PBEsol run on Ga₂NP (112̄0) [P3m1], slab thickness = 5.3 Å finished: calculated smallest direct gap = 1.273 eV
PBEsol run on zinc tin oxide ZnSnO₃ [R32] finished: calculated smallest direct gap = 1.198 eV [experimental value: ZnSnO3 (R-3): band gap 3.7 eV (powder, optical absorption)]
HSE06@PBE run on RbO₃I [R3m] finished: calculated smallest direct gap = 3.440 eV [experimental value: optical gap 4.0 eV (at an unstated temperature)]
PBE run on MgCdSSe [Pmm2], under uniaxial strain of -0.5% in the [010] direction finished: calculated smallest direct gap = 1.688 eV
r2SCAN run on B₂NAs [P4̄m2], +1% equibiaxial strain in (001) finished: calculated smallest direct gap = 0.185 eV
HSE06 run on aluminum nitride AlN, +3% uniaxial deformation along [112̄0], cell otherwise fixed finished: calculated smallest direct gap = 5.175 eV [experimental value: unstrained AlN (wurtzite, P63mc): band gap 6.0 eV (300 K)]
LDA run on Mo₂SeS₃, two-dimensional (2D) nanosheet, +1.2% uniaxial strain along the shortest lattice vector finished: calculated smallest direct gap = 1.678 eV
PBEsol run on InAl₄P₃As₂ (100) [Imm2], slab thickness = 8.0 Å finished: calculated smallest direct gap = 1.451 eV
PBE run on ferruccite (NaBF4) [Cmcm], (001) surface, 13.8 Å film finished: calculated smallest direct gap = 7.731 eV
PBE0@PBE run on WMoS₃Te [P3m1], (0001) biaxial strain, ε∥ = +3%, ε⊥ = 0 (remark: doubtful: the step to a band edge, which was taken from another method's bands, may not hold here) finished: calculated smallest direct gap = 2.009 eV
HSE06@PBE run on Bi2O3 [P-3m1], at 3 GPa finished: calculated smallest direct gap = 2.454 eV [experimental value: Bi2O3 (β, tetragonal, P-421c) at ambient pressure: band gap 2.58 eV]
HSE06@PBE run on gallium phosphide GaP finished: calculated smallest direct gap = 2.803 eV [experimental value: smallest direct gap 2.78 eV (zincblende, 300 K)]
PBE+D3 run on RbF, (001) film, about 11 Å thick finished: calculated smallest direct gap = 4.857 eV
r2SCAN run on sodium niobium sulfide NaNbS₂ [P6₃/mmc], under uniaxial strain of -0.5% in the [0001] direction finished: calculated smallest direct gap = 1.621 eV
PBE0@PBE run on CdZn₃S₃Se [Cm] finished: calculated smallest direct gap = 3.193 eV
mBJ run on yttrium aluminum oxide YAlO₃ [R3̄c], at a pressure of 2 GPa finished: calculated smallest direct gap = 6.223 eV